DFT (PBEsol) gives rock-salt BaO in Fm-3m a B0 of 78 GPa. In the lab, it shows a bulk modulus of 70.7 GPa (298 K, adiabatic).
evGW0 predicts that Al2 Mg1 S4 in I-4, no. 82 has a theoretical E_gap of 5.37 eV. When Al2 Mg1 S4 (Pnma) is measured, the optical gap is 4.33 eV (at 13 K, by optical absorption, on a single crystal).
DFT (PBEsol) gives Cl1 Ni1 in Fm-3m, no. 225 a volume of 14.3 Å^3/atom.
r²SCAN+rVV10 predicts that Ca1 F3 K1 in Pnma, no. 62 has an E_form of -3.75 eV atom⁻¹.
DFT (PBE) predicts that WC-type TaC has a Fermi-level density of states of 0.846 states/eV per atom and an average band velocity magnitude at EF of 3.691 10⁵ m/s.
r²SCAN+rVV10 gives B1 F1 Y1 in R-3m, no. 166 a plasma energy (minimum over polarisation directions) of 1.32 eV, a fraction of incident solar radiation absorbed by a flat surface of 70 %, a localised surface plasmon Q factor (−ε1/ε2) for 633 nm light of 0.00, a 633 nm reflectivity of 24 %, a visible light transmission (VLT) at 10 nm film thickness of 58 % and an absolute reflectance anisotropy between polarizations at 633 nm of 6 points.
r²SCAN+rVV10 predicts that H2 Na1 P1 S4 in Fdd2, no. 43 has a magnetic moment per atom of 0.00 μ_B/atom.
r²SCAN, from the optical spectrum predicts that Ba1 Ge2 in Fd-3m, no. 227 has a plasma frequency of the Drude term of 4.83 eV.
r2SCAN meta-GGA gives In1 Ir3 La1 Np1 in P-3m1, no. 164 a max. atomic moment of 3.51 μB, a saturation magnetization of 0.00 T, an absolute DOS spin polarization at EF of 0.0 % and an energy by which FM order is favored over the best competing order of -13.2 meV per magnetic atom.
r²SCAN+rVV10 predicts that Ba2 Na1 Po4 Tl1 in I-42m, no. 121 (remark: without LO-TO splitting) has a maximum zone-center phonon frequency (no LO-TO splitting) of 134 cm^-1.
r²SCAN+rVV10 predicts that Be1 F3 Na1 in P2_12_12_1, no. 19 has an E_form of -3.33 eV atom⁻¹.
DFT (PBEsol) gives LuSc5Ta2O14 in C2 (+3.6% biaxial strain in the (001) plane) an electron band mass of 1.47 m₀.